First-principles data

Q: What does HSEsol give for Cs$_{2}$AgBi (Cmcm)?
A: The calculated band gap is 1.38 eV.

Task: estimate the r2SCAN meta-GGA result for Er$_{2}$NiSb$_{2}$ (P$\bar{4}$m2).
Answer: volume 24.0 Å³ per atom

In the lab, unstrained Zn (P63/mmc) shows a band gap of 0 eV (a metal, no gap).
Task: estimate the DFT (PBEsol) result for hcp Zn (P63/mmc) (+4.5% biaxial strain in the (11-20) plane).
Answer: calculated band gap 0.00 eV

Q: What does PET-OMAD-S (machine-learned potential) give for Ta$_{2}$AgAl$_{5}$ (P4/mmm)?
A: The shear modulus (Hill average) is 73.04 GPa, the Young's modulus (Hill average) is 185.5 GPa, the elastic constant C11 is 209.1 GPa, the elastic constant C12 is 131.3 GPa, the elastic constant C13 is 80.01 GPa and the elastic constant C33 is 213.2 GPa.

Q: What does the learned potential PET-OMATPES, at its own relaxed structure and not DFT's give for Th$_{2}$USb$_{2}$As$_{3}$ (P4/nmm)?
A: The volume in a learned potential, at its own relaxed structure is 26.67 Å³ per atom, the formation energy in a learned potential, at its own relaxed structures is -1.164 eV per atom and the energy above rivals in a learned potential, at its own relaxed structures is 8 meV per atom.

Task: estimate the DFT (PBEsol) result for K2PtCl6-type Rb$_{2}$ZrCl$_{6}$.
Answer: calculated smallest direct gap 3.540 eV

Task: estimate the the Wannier-Mott model (on r2SCAN's masses and permittivity) result for Li$_{2}$HgSnSe$_{4}$ (I$\bar{4}$2m).
Answer: radius of the exciton by the Wannier-Mott model 28.7 Å and binding energy of the exciton by the Wannier-Mott model 0.040 eV

Task: estimate the r2SCAN meta-GGA result for MgAl2Se4 (Fd-3m).
Answer: shear modulus 31 GPa and Young's modulus 82 GPa

Task: estimate the r2SCAN meta-GGA result for LaNiSb$_{2}$ (P4/nmm).
Answer: bulk modulus 73 GPa

Task: estimate the r2SCAN+rVV10 result for RbLiS (P4/nmm).
Answer: net magnetic moment 0.00 μB per atom

Measurements on LaPO4 (monazite, P21/c) find a density of 5.08 g/cm³ (calculated from cell).
Task: estimate the DFT (PBE) result for LaPO4 (P6422).
Answer: density 3.91 g/cm³, energy above competing phases -135 meV/atom and cohesive energy 6.38 eV/atom

Task: estimate the linear response in PBEsol result for Sr$_{2}$Cu$_{2}$Ga (P$\bar{3}$m1).
Answer: electron-phonon coupling λ 0.32

Q: What does r2SCAN meta-GGA give for a neutral F vacancy (site 1 of 4) in BaCuF$_{4}$ (Cmc2$_{1}$) (cell size N$_{atoms}$ = 24)?
A: The net spin moment of the cell is 3 μB and the largest spin moment on one atom is 0.665 μB.

In the lab, unstrained ZnO (P63mc) shows a volume of 11.90 Å³/atom (298 K, diffraction).
Q: What does Tersoff (force field) give for zinc blende ZnO (biaxially strained by +1.2% in the (001) plane)?
A: The volume is 11.9 Å³ per atom.

Task: estimate the HSE06 hybrid DFT result for K$_{2}$CaZnF$_{6}$ (Fm$\bar{3}$m).
Answer: calculated least direct gap 8.14 eV

Q: What does r2SCAN+rVV10 give for Sr3Sn2GeTe6 (Pm)?
A: The formation energy is -1.08 eV per atom.

Q: What does HSE06 hybrid DFT give for Cs2RbTaS4 (Pnma)?
A: The calculated least direct gap is 3.98 eV, the calculated band gap with spin-orbit coupling is 3.96 eV, the density is 3.76 g/cm³ and the energy above competing phases is 8 meV/atom.

Q: What does r2SCAN+rVV10 give for ZrMoTe$_{4}$ (P2/m)?
A: The formation energy is -0.57 eV per atom.

Task: estimate the PET-OMAD-S (machine-learned potential) result for ZrTaCN (P4/mmm).
Answer: bulk modulus 270 GPa

Q: What does DFT (PBEsol) give for tetragonal BaO$_{2}$ (I4/mmm) (biaxially strained by +1.2% in the (001) plane) (remark: doubtful)?
A: The shortest distance from Ba to its first shell of neighbours is 2.617 Å.

Task: estimate the HSE06 hybrid DFT result for CaMgMnN2 (P-3m1).
Answer: calculated least direct gap 1.59 eV

Task: estimate the r2SCAN linear response, Monte Carlo result for RbMn$_{2}$AsTe (I4mm).
Answer: Néel temperature by linear response 409 K

Q: What does r2SCAN meta-GGA give for ZrRhSb (Pnma)?
A: The net magnetic moment is 0.00 μB per atom.

Task: estimate the HSE06 hybrid DFT result for K$_{2}$NaSbSe$_{4}$ (I$\bar{4}$2m).
Answer: calculated least direct gap 2.27 eV

Q: What does DFT (PBEsol) give for NbRuPtIr (P4mm)?
A: The resistivity times mean free path, ρλ (mean over directions) is 9.404 10⁻¹⁶ Ω m², the resistivity times mean free path, ρλ (in the basal plane) is 7.299 10⁻¹⁶ Ω m², the resistivity times mean free path, ρλ (along c) is 22.22 10⁻¹⁶ Ω m², the Poisson's ratio (Hill average) is 0.317, the longitudinal speed of sound in a polycrystal is 5.240 km/s and the transverse speed of sound in a polycrystal is 2.711 km/s.

Q: What does DFT (PBE) give for LuSc$_{3}$O$_{6}$ (C2/c)?
A: The formation energy is -3.46 eV per atom.

When OsP4 (r, CdP4 type, P21/c) is measured, the band gap is 0.4 eV (powder, 300 to 500 K, thermal gap, twice the resistivity activation energy, resistivity vs temperature).
Task: estimate the r2SCAN meta-GGA result for OsP4 (P41212) (no spin).
Answer: calculated band gap 0.75 eV

Measurements on unstrained Hf (P63/mmc) find a band gap of 0 eV (a metal, no gap).
Q: What does DFT (PBE) give for hcp Hf (P63/mmc) (+2% biaxial strain in the (0001) plane)?
A: The calculated band gap is 0.00 eV.

Q: What does r2SCAN+D4 give for an ultrathin sheet of In$_{2}$SeS (P$\bar{3}$m1) (3L)?
A: The cleavage energy is 0.21 J/m².

Q: What does DFT (PBE) give for KBCl$_{4}$ (Ama2)?
A: The volume is 29.2 Å³ per atom.

Q: What does r2SCAN meta-GGA give for CsCoF$_{3}$ (R$\bar{3}$m)?
A: The largest atomic moment is 2.62 μB, the magnetisation is 0.00 T and the lead of parallel spins over the best other order is -14 meV per magnetic atom.

Q: What does r2SCAN meta-GGA give for TaNi$_{3}$Al$_{2}$ (Cmmm)?
A: The density is 8.94 g/cm³, the cohesive energy is 5.28 eV/atom and the states at Fermi level is 0.52 per eV per atom.